DFT results

Experimentally, Cu(SCN)2 (P-1) has an ordered moment of 0.3 μB (triclinic chain structure, for Cu, 1.4 K, powder neutron diffraction).
Q: What does r2SCAN+rVV10 give for triclinic cupric thiocyanate in #2?
A: The max. atomic-sphere spin moment m_s is 0.48 μ_B.

Task: estimate the DFT (PBEsol) result for tetragonal SnSi₂ in #119 (at a pressure of 4 GPa) (remark: without LO-TO splitting).
Answer: maximum zone-center phonon frequency (no LO-TO splitting) 464 cm^-1

Q: What does DFT (PBEsol) give for a neutral interstitial nitrogen atom in tetragonal Ru₅CoAl₆ in #123 (24-atom supercell, referenced to the pure elements)?
A: The formation enthalpy is 0.47 eV.

Q: What does r2SCAN+SOC give for a (010)-oriented surface of orthorhombic Mg₄La₂IrRh in #38 (4.1-Å-thick slab) (remark: doubtful)?
A: The near-Fermi-level density of states (DOS, window half-width ≈ 0.2 eV) is 0.612 states/eV per atom.

Task: estimate the r2SCAN+rVV10 with HSE06 band edges result for substitutional bromine on the sulfur site in monoclinic AsS₂ in #4 (2a (0.32, 0.51, 0.44)).
Answer: emission bandwidth at 300 K for electron capture by a center of charge 0 0.42 eV

Q: What does DFT (r2SCAN) give for monoclinic LaAsO₃ in #14?
A: The vibrational free energy F_vib at T = 50 K is 58 meV atom⁻¹, the vibrational free energy F_vib at T = 100 K is 56 meV atom⁻¹, the vibrational free energy F_vib at T = 200 K is 44 meV atom⁻¹, the vibrational free energy F_vib at T = 298 K is 24 meV atom⁻¹, the vibrational free energy F_vib at T = 600 K is -76 meV atom⁻¹ and the vibrational free energy F_vib at T = 1000 K is -264 meV atom⁻¹.

Q: What does hybrid DFT (HSE06) give for substitutional fluorine on the oxygen site in monoclinic LiPrO₂ in #14 (crystallographic site 4e, x/a = 0.07, y/b = 0.63, z/c = 0.8) (remark: further charges may be stable; 4f levels left out)?
A: The transition level ε(+/0) measured from the VBM is 4.56 eV and the transition level ε(+/0) measured down from the CBM is 0.39 eV.

Task: estimate the OFR2 result for MgYZn2Al in I-4m2.
Answer: mean atomic volume 19.1 Å³/atom

Q: What does DFT (r2SCAN) give for rhombohedral Sr₄AgF₁₀ in #166?
A: The shortest Ag–F distance is 2.13 Å and the shortest Sr–F distance is 2.36 Å.

Task: estimate the DFT (r2SCAN) result for Heusler Cu2TiIn in Fm-3m.
Answer: interband imaginary permittivity ε″ at 0.5 eV 7.2, interband imaginary permittivity ε″ at 0.75 eV 16, interband imaginary permittivity ε″ at 1 eV 19, interband imaginary permittivity ε″ at 1.25 eV 19, interband imaginary permittivity ε″ at 1.5 eV 20 and interband imaginary permittivity ε″ at 2 eV 11

Task: estimate the r2SCAN+rVV10 result for trigonal ScGe₂BiSe₅ in #156.
Answer: formation energy from the elements -0.69 eV/atom

Q: What does DFT (r2SCAN) give for triclinic Cu₂Ti₅S₁₀ in #2?
A: The single-crystal elastic constant C45 is 3.4 GPa, the single-crystal elastic constant C46 is 4.4 GPa and the single-crystal elastic constant C56 is 18.2 GPa.

Q: What does DFT (r2SCAN) give for a-Fe₀.₆₇Zr₀.₁₉Si₀.₁₄ (remark: a learned potential made the glass)?
A: The ρ is 6.988 g/cm^3, the mean number of nearest neighbours is 12.31, the bond length (mean) is 2.694 Å and the formation energy is -0.094 eV/atom.

Task: estimate the r2SCAN+U+rVV10 result for MnPaBr6 in R-3.
Answer: mean Mn Bader volume 12.3 Å^3, mean Pa Bader volume 20.9 Å^3 and mean Br Bader volume 35.7 Å^3

Task: estimate the DFT (r2SCAN) result for SrZnSi in P-6m2.
Answer: formation energy from the elements -0.49 eV/atom

Q: What does DFT (r2SCAN) give for orthorhombic Ca₂Pt₂Al in #71?
A: The shear modulus μ is 39.3 GPa, the E-modulus is 102 GPa, the Poisson's ratio σ is 0.30, the mass density is 7.78 g/cm^3, the modulus of hydrostatic compression is 82.3 GPa and the universal anisotropy index A^U is 0.66.

Q: What does r2SCAN+rVV10 give for monoclinic ordered K₀.₅Na₁.₅AgSb in #6?
A: The splitting of the top two valence bands is 0.13 eV.

Task: estimate the DFT (r2SCAN) result for Mg2RuGe2 in C2/m.
Answer: Drude plasma frequency 3.42 eV, root-mean-square Fermi velocity 4.45 ×10⁵ m/s, product of resistivity and mean free path 19.8 ×10⁻¹⁶ Ω m², ħω_p,min 2.90 eV, largest principal plasma frequency 3.89 eV and ρ × λ (best axis) 15.3 ×10⁻¹⁶ Ω m²

Q: What does r2SCAN+rVV10 give for monoclinic AlICl₆ in #4?
A: The splitting of the top two valence bands is 0.00 eV.

Task: estimate the hybrid DFT (HSE06) result for triclinic C₁₅H₁₂ClF₂N₃O₃ in #2.
Answer: calculated bandgap energy 2.42 eV

Q: What does r2SCAN+DMFT at 600 K with a fixed double counting, paramagnetic give for monoclinic MoMn₃B₄ in #6?
A: The energy gap from paramagnetic DMFT is 0.0 eV, the largest single-axis instantaneous local moment from dynamical mean-field theory is 2.42 μ_B and the long-time local moment from DMFT is 1.62 μ_B.

Q: What does DFT (r2SCAN) give for orthorhombic Sc₆Ni₅Sn in #65?
A: The electric field gradient V_zz at Sn is 1.67 ×10²¹ V/m² and the asymmetry parameter of the electric field gradient at Sn is 0.34.

Q: What does hybrid DFT (HSE06) give for the XPS O 1s signal of molybdenum(VI) oxide-II in #11?
A: The electron binding energy with the valence band edge E_v taken as zero is 526.92 eV.

Task: estimate the DFT (r2SCAN) result for orthorhombic Nb₃VO₈ in #47 (under uniaxial strain of -2.4% in the [100] direction).
Answer: net spin moment 0.23 μB per atom